Formula	Space group	System	experiment	Functional	Remark	Computed bandgap [eV]
SrMg9Ag2	I41/amd	-	-	HSE06 hybrid DFT	-	0.0
tetragonal PtCs2Br2Cl4	No. 139	-	-	HSE06 hybrid DFT	-	2.6
orthorhombic InGa2AlSb4 (indium gallium aluminum antimonide)	No. 38	(100) plane strained biaxially by -1%	-	B3LYP	-	1.1
monoclinic ordered AlSb0.4As0.6	No. 8	-	-	SCAN+rVV10	-	1.2
MgSiF6	P-31c	-	-	r2SCAN meta-GGA	-	8.9
tetragonal H2Xe	No. 139	-	-	HSE06 hybrid DFT	-	8.4
Ga2Al2N3As	Cmm2	-	-	r2SCAN meta-GGA	doubtful: the gap is so narrow that the bands may be crossed or inverted	0.0
tetragonal ThRu2Si2 (thorium ruthenium silicide)	No. 139	-	-	HSE06 hybrid DFT	-	0.0
tetragonal intermetallic NbVFe2	No. 123	-	-	r2SCAN meta-GGA	-	0.0
monoclinic Rb3AcBr6 (rubidium actinium bromide)	No. 14	-	-	r2SCAN+rVV10	-	5.1
orthorhombic GaCu2HoSr2O7	No. 46	-	-	r2SCAN meta-GGA	4f levels left out	0.5
W2Te3Se	P-6m2	-	-	HSE06 hybrid DFT	-	0.6
trigonal HfCu2As2 (hafnium copper arsenide)	No. 164	-	-	HSE06 hybrid DFT	-	0.0
orthorhombic Co3B (cobalt boride)	No. 63	-	Co3B (Pnma): band gap 0 eV (a metal, no gap)	r2SCAN meta-GGA	-	0.0
cubic RhBa2SbO6	No. 225	-	-	HSE06 hybrid DFT	-	1.1
Al5AsSb4	I-4	at 1 GPa	-	M06-HF	-	5.5
rhombohedral Ca3Se2Cl2	No. 166	-	-	HSE06 hybrid DFT	-	3.7
rhombohedral TlPF6	No. 166	-	-	r2SCAN meta-GGA	-	6.6
tetragonal FeLaSiN	No. 129	-	-	HSE06 hybrid DFT	-	0.0
Sr2VO3(PO4)	Cm	-	-	HSE06 hybrid DFT	-	5.0
AgPO2F2	C2/c	-	-	HSE06 hybrid DFT	-	3.6
Mg0.75Zn0.25Te	P63mc	random alloy	-	HSE06 hybrid DFT	-	3.0
triclinic Pt2Te2Cl3F	No. 1	-	-	HSE06 hybrid DFT	-	1.5
orthorhombic PuTe2Se	No. 63	-	-	HSE06 hybrid DFT	-	0.0
monoclinic Na3Tm2BiTe6 (sodium thulium bismuth telluride)	No. 12	-	-	HSE06 hybrid DFT	4f levels left out	2.6
monoclinic CdTlPS4	No. 11	-	-	HSE06 hybrid DFT	-	2.2
orthorhombic HfSSe	No. 62	-	-	HSE06 hybrid DFT	-	1.6
Ca6Ir2Au	Immm	-	-	r2SCAN meta-GGA	-	0.0
hexagonal CuSc3SiS7	No. 173	strained +2.25% in shear between [1-100] and [11-20]	-	HSE06 hybrid DFT	-	2.6
orthorhombic intermetallic TiMo6	No. 69	(100)-oriented surface, 7.8 Å slab	-	DFT-LDA	-	0.0
orthorhombic PbZnO2 (lead zinc oxide)	No. 63	-	-	HSE06 hybrid DFT	-	3.5
triclinic Ag2Mo2O7 (silver molybdenum oxide)	No. 2	-	band gap 2.63 eV (diffuse reflectance)	HSE06 hybrid DFT	-	3.1